Calculated properties

When Cd2WMoN4 (P-6m2) is calculated with PBEsol+DMFT, the electronic heat capacity coefficient γ is 1.664 mJ/(mol K²).

When tetragonal La4Y5 (I4/mmm, #139) is calculated with r2SCAN, the energy above hull is 36 meV/atom, the cohesive energy is 4.00 eV/atom, the states at Fermi level is 0.91 per eV per atom, the unenhanced Sommerfeld coefficient is 19.35 mJ/(mol K²) and the density is 5.14 g/cm³.

When triclinic Mn7Al12 (P-1, #2) is calculated with r2SCAN, the energy above hull is 57 meV/atom, the cohesive energy is 3.68 eV/atom, the states at Fermi level is 0.47 per eV per atom, the unenhanced Sommerfeld coefficient is 20.9 mJ/(mol K²) and the density is 4.26 g/cm³.

When amorphous Co81Hf10Ta9 is calculated with r2SCAN (remark: a learned potential made the glass; some cells are partly ordered), the vibrational entropy at 300 K is 3.85 k_B per atom and the zero-point energy is 33.5 meV/atom.

We ran r2SCAN on cuprorivaite (CaCuSi4O10) and found that its vibrational entropy (50 K) is 19 J/(mol K), its vibrational entropy (100 K) is 66 J/(mol K), its vibrational entropy (200 K) is 166 J/(mol K), its vibrational entropy (298 K) is 258 J/(mol K), its vibrational entropy (600 K) is 470 J/(mol K) and its vibrational entropy (1000 K) is 654 J/(mol K).

We ran r2SCAN on monoclinic KH3PO3F (P21/c, #14) and found that its isochoric heat capacity (50 K) is 40.5 J/(mol K), its isochoric heat capacity (100 K) is 72.0 J/(mol K), its isochoric heat capacity (200 K) is 101.7 J/(mol K), its isochoric heat capacity (298 K) is 122.4 J/(mol K), its isochoric heat capacity (600 K) is 167.4 J/(mol K) and its isochoric heat capacity (1000 K) is 194.4 J/(mol K).

We ran r2SCAN on Bi2(SeO3)3 (P21/c) and found that its vibrational entropy (50 K) is 46 J/(mol K), its vibrational entropy (100 K) is 125 J/(mol K), its vibrational entropy (200 K) is 256 J/(mol K), its vibrational entropy (298 K) is 357 J/(mol K), its vibrational entropy (600 K) is 568 J/(mol K) and its vibrational entropy (1000 K) is 738 J/(mol K). In the lab, Bi2(SeO3)3 (phase not stated) shows a standard entropy of 392 J/(mol K) (298.15 K, uncertainty 38, not a recommended value, decomposition vapour pressure).

We ran PBEsol+DMFT at 600 K with a fixed double counting on tetragonal Ti5In4Ga (P4/mmm, #123) and found that its magnetic ions' share of the states at the poorer edge of the gap by DMFT, taken as 0 if there is no gap or a wide band sets it is 0.00 % and its electronic heat capacity coefficient by DMFT is 32 mJ/(mol K²).

We ran r2SCAN on tetragonal ScTiAu4 (P4/mmm, #123) and found that its energy above hull is 6 meV/atom, its cohesive energy is 4.41 eV/atom, its states at Fermi level is 0.34 per eV per atom, its unenhanced Sommerfeld coefficient is 4.86 mJ/(mol K²), its density is 13.89 g/cm³ and its formation energy with spin-orbit coupling is -0.702 eV/atom.

We ran r2SCAN+rVV10 on Hg4SeS3 (Pmn21) and found that its vibrational entropy (50 K) is 112.8 J/(mol K), its vibrational entropy (100 K) is 192.8 J/(mol K), its vibrational entropy (200 K) is 304.8 J/(mol K), its vibrational entropy (298 K) is 378.4 J/(mol K), its vibrational entropy (600 K) is 514.4 J/(mol K) and its vibrational entropy (1000 K) is 615.2 J/(mol K).

We ran PBEsol+DMFT on BeHgCuS3 (Imm2) and found that its electronic heat capacity coefficient γ is 5.508 mJ/(mol K²).

When monoclinic VTe2 (C2/m, #12) is calculated with r2SCAN+rVV10, the isochoric heat capacity (50 K) is 31.2 J/(mol K), the isochoric heat capacity (100 K) is 55.2 J/(mol K), the isochoric heat capacity (200 K) is 68.7 J/(mol K), the isochoric heat capacity (298 K) is 72.0 J/(mol K), the isochoric heat capacity (600 K) is 74.1 J/(mol K) and the isochoric heat capacity (1000 K) is 74.7 J/(mol K). Experimentally, VTe2 (C2/m) has a heat capacity of 74.37 J/(mol K) (298.15 K, calorimetry).

When cubic Ba2ZnNbO6 (Fm-3m, #225) is calculated with r2SCAN, the energy above hull is 84 meV/atom, the cohesive energy is 5.56 eV/atom, the states at Fermi level is 0.48 per eV per atom, the unenhanced Sommerfeld coefficient is 11.3 mJ/(mol K²) and the density is 6.47 g/cm³.

We ran r2SCAN on orthorhombic CrMnB4 (Immm, #71) and found that its energy above hull is 9 meV/atom, its cohesive energy is 5.60 eV/atom, its states at Fermi level is 0.27 per eV per atom, its unenhanced Sommerfeld coefficient is 3.84 mJ/(mol K²) and its density is 5.27 g/cm³.

When Sc3BiSb2 (C2/c) is calculated with r2SCAN+rVV10, the energy above hull is 5 meV/atom, the cohesive energy is 4.50 eV/atom, the states at Fermi level is 0.15 per eV per atom, the unenhanced Sommerfeld coefficient is 2.10 mJ/(mol K²), the density is 6.33 g/cm³ and the formation energy with spin-orbit coupling is -1.033 eV/atom.

We ran PBEsol+DMFT on cubic Cr3Ge (Fm-3m, #225) (-0.5% biaxial strain in the (111) plane) and found that its electronic heat capacity coefficient γ is 15.904 mJ/(mol K²).

We ran r2SCAN on monoclinic La2Pd3Si2 (C2/m, #12) and found that its energy above hull is 95 meV/atom, its cohesive energy is 5.09 eV/atom, its states at Fermi level is 0.51 per eV per atom, its unenhanced Sommerfeld coefficient is 8.40 mJ/(mol K²) and its density is 7.69 g/cm³.

We ran r2SCAN on LiGd2Ru (Fm-3m) and found that its energy above hull is 16 meV/atom, its cohesive energy is 4.16 eV/atom, its states at Fermi level is 0.47 per eV per atom, its unenhanced Sommerfeld coefficient is 4.44 mJ/(mol K²) and its density is 8.18 g/cm³.

We ran r2SCAN on hexagonal CsCrH3 (P63/mmc, #194) and found that its energy above hull is 18 meV/atom, its cohesive energy is 2.41 eV/atom, its states at Fermi level is 0.07 per eV per atom, its unenhanced Sommerfeld coefficient is 0.85 mJ/(mol K²) and its density is 3.39 g/cm³.

When orthorhombic Rb2Th2S5 (Cmce, #64) is calculated with r2SCAN+rVV10, the isochoric heat capacity (50 K) is 80.1 J/(mol K), the isochoric heat capacity (100 K) is 147.6 J/(mol K), the isochoric heat capacity (200 K) is 197.1 J/(mol K), the isochoric heat capacity (298 K) is 211.5 J/(mol K), the isochoric heat capacity (600 K) is 221.4 J/(mol K) and the isochoric heat capacity (1000 K) is 223.2 J/(mol K).

When tetragonal ScMnFeGe2 (I-4m2, #119) is calculated with r2SCAN, the energy above hull is 30 meV/atom, the cohesive energy is 4.36 eV/atom, the states at Fermi level is 0.50 per eV per atom, the unenhanced Sommerfeld coefficient is 5.90 mJ/(mol K²) and the density is 6.36 g/cm³.

When monoclinic Bi3TiNbO9 (P21, #4) is calculated with r2SCAN, the vibrational entropy (50 K) is 42 J/(mol K), the vibrational entropy (100 K) is 108 J/(mol K), the vibrational entropy (200 K) is 235 J/(mol K), the vibrational entropy (298 K) is 339 J/(mol K), the vibrational entropy (600 K) is 554 J/(mol K) and the vibrational entropy (1000 K) is 727 J/(mol K).

When tetragonal ordered Ga0.25Al0.75N (I-42m, #121) is calculated with PBEsol, the lowest optical phonon at the zone centre (negative if imaginary) is 256.4 cm⁻¹, the mean linear thermal expansion coefficient at 300 K is 3.146 10⁻⁶/K, the mean Grüneisen parameter at 300 K is 0.759, the heat capacity at constant pressure at 300 K is 31.86 J/(mol K) and the entropy at 298.15 K is 23.90 J/(mol K).

We ran PBEsol+DMFT on monoclinic Ta5Mo2 (C2/m, #12) and found that its electronic heat capacity coefficient γ is 14.882 mJ/(mol K²).